- Ba3Se5V [P-3c1]: r2SCAN+rVV10 incompressibility 42 GPa
- ClO2SbZn [P21/m]: r2SCAN+rVV10 average volume per atom 16.1 A^3/atom
- C11H11IN4O [P-1]: r2SCAN+rVV10 carbon 2p occupation number per atom 2.6, barycentre of the filled part of the C 2p band referenced to the valence band edge Ev -5.90 eV, hydrogen 1s occupation number per atom 0.6, barycentre of the filled part of the H 1s band referenced to the valence band edge Ev -6.68 eV, oxygen 2p occupation number per atom 4.6, barycentre of the filled part of the O 2p band referenced to the valence band edge Ev -4.39 eV
- CuLa2RbSe4 [Cmcm]: r2SCAN+rVV10 shifted to the HSE06 gap theoretical E_onset − Eg 1.05 eV, direct absorption onset at α = 10 μm⁻¹ 3.19 eV, linear absorption coefficient (direct transitions, 589 nm) 0.69 per μm, theoretical maximum power conversion efficiency of a 0.5 μm thick solar cell from direct absorption 12.4 %
- Ni3Ti5 [P4/mmm]: PBEsol frequency of the lowest Γ-point optical mode (negative values denote imaginary frequencies) 80.66 cm⁻¹
- Fe3Pd5 [Cmmm]: r2SCAN relative change in cell parameter a (%) for a relative volume change of 1% 0.34, per cent change in b-axis length for a unit-cell volume change of 1 per cent 0.37, Δc/c0 in percent at a ΔV/V0 of 1% 0.30
- C12H10Co2O11S2 [C2/c]: r2SCAN+rVV10 44 component of the elastic stiffness tensor in Voigt notation 12.7 GPa, 55 component of the elastic stiffness tensor in Voigt notation 22.0 GPa, 66 component of the elastic stiffness tensor in Voigt notation 4.5 GPa, 15 component of the elastic stiffness tensor in Voigt notation 33.6 GPa, 25 component of the elastic stiffness tensor in Voigt notation 5.2 GPa, 35 component of the elastic stiffness tensor in Voigt notation 9.1 GPa
- BiO6SbSr [P-31c], CB electrons: r2SCAN + spin-orbit coupling S (600 K, doping 1e+18 cm⁻³) -497 μV/K, S (600 K, doping 1e+19 cm⁻³) -302 μV/K, S (600 K, doping 1e+20 cm⁻³) -131 μV/K, S (600 K, doping 1e+21 cm⁻³) -35 μV/K
- AgNdSn [P63mc]: r2SCAN Nd 5d partial density of states at the Fermi level per eV per Nd atom 0.26, Ag 4d partial density of states at the Fermi level per eV per Ag atom 0.023, Sn 5s partial density of states at the Fermi level per eV per Sn atom 0.002, Sn 5p partial density of states at the Fermi level per eV per Sn atom 0.072
- La2NbPt3Ge4 [P-4m2]: r2SCAN theoretical band gap Eg 0.00 eV
- Cu2GeS2Te2Zn [C2]: r2SCAN rigidity modulus 31 GPa, elastic modulus (E) 80 GPa
- Al3MoRu4 [P4/mmm]: OFR2 density of states within about 0.4 eV of the Fermi energy 0.431 states/eV per atom
- Ga3MnNa3O8 [R-3m]: r2SCAN+U mean atomic spin moment of manganese including its induced spin density 3 μB
- H6IrK2Li [P-3m1]: r2SCAN electron effective mass 0.85 m0
- AlPdZnZr [F-43m]: r2SCAN Drude plasma frequency 5.19 eV, root mean square (RMS) electron velocity on the Fermi surface 7.32 ×10⁵ m/s, bulk resistivity × electron mean free path 13.4 ×10⁻¹⁶ Ω m²
- CeK3La2Se6 [C2/m]: r2SCAN+rVV10 μ_0M_s 0.031 T
- Se5Sr6 [C2/m]: r2SCAN+rVV10 hole mass along an axis tilted 9° from [101] 2.1 m0, hole mass along an axis tilted 9° from [10−1] 5.3 m0, hole effective mass along [010] 6.4 m0
- wurtzite ZnS [P63mc], V substituting for Zn, 1 in 24: revM06 theoretical energy separation between the highest filled and lowest empty states 3.887 eV, net magnetic moment of the simulation cell (spin only) 3 μB, largest local spin magnetic moment μ_spin 2.634 μB
- wurtzite-derived N2SiZn, p-type carriers: r2SCAN + spin-orbit coupling S (900 K, doping 1e+18 cm⁻³) 824 μV/K, S (900 K, doping 1e+19 cm⁻³) 626 μV/K, S (900 K, doping 1e+20 cm⁻³) 428 μV/K, S (900 K, doping 1e+21 cm⁻³) 232 μV/K
- CuPt3Si4Y2 [P-4m2]: r2SCAN bandwidth of hyperbolic dispersion 0.00 eV, absorptive part ε2 of the interband dielectric function averaged from 800 to 2500 nm 26
- powellite (CaMoO4), -0.8% biaxial strain in the (100) plane: HSE06 average volume per atom 13.0 A^3/atom [experimental value: unstrained CaMoO4 (I41/a): volume 12.99 Å³/atom (298 K, diffraction)]
- CoCuO8S2 [P21/c]: r2SCAN+U 11 component of the elastic stiffness tensor in Voigt notation 106 GPa, 12 component of the elastic stiffness tensor in Voigt notation 69.0 GPa, 13 component of the elastic stiffness tensor in Voigt notation 37.6 GPa, 22 component of the elastic stiffness tensor in Voigt notation 171 GPa, 23 component of the elastic stiffness tensor in Voigt notation 58.0 GPa, 33 component of the elastic stiffness tensor in Voigt notation 107 GPa
- cubic perovskite BaNbO3 [Pm-3m], spin-orbit: if heavy: phonons alone in r2SCAN, at 300 K phonon contribution to the electrical resistivity at 300 K at the r2SCAN level, with any spin-orbit coupling (SOC) correction included 10.04 uOhm cm, conduction-electron mean free path at 300 K calculated with r2SCAN plus any correction for spin-orbit interaction 16.0 nm
- BiPt3Sn2 [Cmcm]: r2SCAN Sn-site Vzz 5.61 ×10²¹ V/m², asymmetry parameter of the electric field gradient at Sn 0.20, Bi-site Vzz -6.07 ×10²¹ V/m², absolute value of eQV_zz/h at the bismuth nucleus 61.9 MHz, highest-frequency Bi NQR line 10.3 MHz
- Ga3La2Ni [Cm]: r2SCAN small-sphere absorption in water over the 400–700 nm range 13 μm²/μm³, small-sphere absorption in water over the 700–1350 nm range 4.8 μm²/μm³
- Sc4PdAg2Al [R-3m]: r2SCAN ρλ product along the least favorable axis 16.4 ×10⁻¹⁶ Ω m²
- rock-salt NiO(100) with a cubic PbSe(100) overlayer: r2SCAN+rVV10 with HSE06 band edges valence band lineup (film measured from the substrate) 1.16 eV
- As3Ca2Pt7Sc [I-4m2]: r2SCAN average QTAIM atomic volume of Ca 13.0 Å^3, average QTAIM atomic volume of Sc 9.3 Å^3, average QTAIM atomic volume of Pt 21.3 Å^3, average QTAIM atomic volume of As 17.7 Å^3
- Br4K2Se [I4/mmm]: r2SCAN+rVV10 energy above the ground-state hull 33 meV per atom, atomisation energy per atom 2.68 eV per atom, crystallographic density Dx 3.40 g/cm^3
- Hf2Ir3Mg [P4/mmm]: r2SCAN 11 component of the elastic stiffness tensor in Voigt notation 289 GPa, 12 component of the elastic stiffness tensor in Voigt notation 94.6 GPa, 13 component of the elastic stiffness tensor in Voigt notation 144 GPa, 33 component of the elastic stiffness tensor in Voigt notation 238 GPa, 44 component of the elastic stiffness tensor in Voigt notation 88.5 GPa, 66 component of the elastic stiffness tensor in Voigt notation 87.6 GPa
- AlCu6Y2 [P-3m1]: r2SCAN formation enthalpy -0.24 eV per atom
- Au3CuNi2Sn6 [P-31c]: PBEsol average volume per atom 19.5 A^3/atom